First-principles data

Task: estimate the DFT (r2SCAN) result for B2 Mg2 Rh5 Si1 (P4/mbm, tetragonal).
Answer: convex hull distance ΔE_hull 0.0 meV per atom, crystal binding energy relative to isolated atoms 5.52 eV per atom, electronic density of states at the Fermi level N(EF) 0.18 per eV per atom, Sommerfeld constant without mass enhancement 4.3 mJ/(mol K²) and density 8.23 g cm⁻³

Q: What does DFT (r2SCAN) give for Ba1 Cu1 Ge3 (I4mm, tetragonal)?
A: The convex hull distance ΔE_hull is 35 meV per atom, the crystal binding energy relative to isolated atoms is 3.88 eV per atom, the electronic density of states at the Fermi level N(EF) is 0.19 per eV per atom, the Sommerfeld constant without mass enhancement is 2.20 mJ/(mol K²) and the density is 6.56 g cm⁻³.

Q: What does DFT (r2SCAN) give for LaNiSn (Pnma)?
A: The convex hull distance ΔE_hull is 3 meV per atom, the crystal binding energy relative to isolated atoms is 4.60 eV per atom, the electronic density of states at the Fermi level N(EF) is 0.68 per eV per atom, the Sommerfeld constant without mass enhancement is 4.83 mJ/(mol K²), the density is 7.81 g cm⁻³ and the heat of formation with spin-orbit effects included is -0.650 eV per atom.
Experimentally, it has a Sommerfeld coefficient of 11.4 mJ/(mol K²) (at low temperatures, from the heat capacity).

Q: What does DFT (r2SCAN) give for Ag1 N1 Ru1 Sr2 (P4/mmm, tetragonal)?
A: The convex hull distance ΔE_hull is 38 meV per atom, the crystal binding energy relative to isolated atoms is 3.93 eV per atom, the electronic density of states at the Fermi level N(EF) is 0.37 per eV per atom, the Sommerfeld constant without mass enhancement is 4.35 mJ/(mol K²) and the density is 5.93 g cm⁻³.

Q: What does DFT (r2SCAN) give for Ag1 Ge2 La1 Zn1 (I-4m2, tetragonal)?
A: The convex hull distance ΔE_hull is 23 meV per atom, the crystal binding energy relative to isolated atoms is 3.71 eV per atom, the electronic density of states at the Fermi level N(EF) is 0.48 per eV per atom, the Sommerfeld constant without mass enhancement is 5.60 mJ/(mol K²) and the density is 7.44 g cm⁻³.

Q: What does r²SCAN+U give for Co1 Ir1 O6 Pt1 (P-31c, trigonal)?
A: The convex hull distance ΔE_hull is 97 meV per atom, the electronic density of states at the Fermi level N(EF) is 0.15 per eV per atom, the Sommerfeld constant without mass enhancement is 3.24 mJ/(mol K²), the density is 9.19 g cm⁻³ and the heat of formation with spin-orbit effects included is -0.873 eV per atom.

Q: What does r²SCAN+rVV10 give for Al1 Se4 Te1 (P2/m, monoclinic)?
A: The convex hull distance ΔE_hull is 80 meV per atom, the crystal binding energy relative to isolated atoms is 3.18 eV per atom, the electronic density of states at the Fermi level N(EF) is 0.30 per eV per atom, the Sommerfeld constant without mass enhancement is 4.20 mJ/(mol K²), the density is 5.25 g cm⁻³ and the heat of formation with spin-orbit effects included is -0.336 eV per atom.

Q: What does r²SCAN+rVV10 give for In1 La1 Sb2 (P4/mmm, tetragonal)?
A: The convex hull distance ΔE_hull is 139 meV per atom, the crystal binding energy relative to isolated atoms is 3.84 eV per atom, the electronic density of states at the Fermi level N(EF) is 0.51 per eV per atom, the Sommerfeld constant without mass enhancement is 4.80 mJ/(mol K²), the density is 7.48 g cm⁻³ and the heat of formation with spin-orbit effects included is -0.725 eV per atom.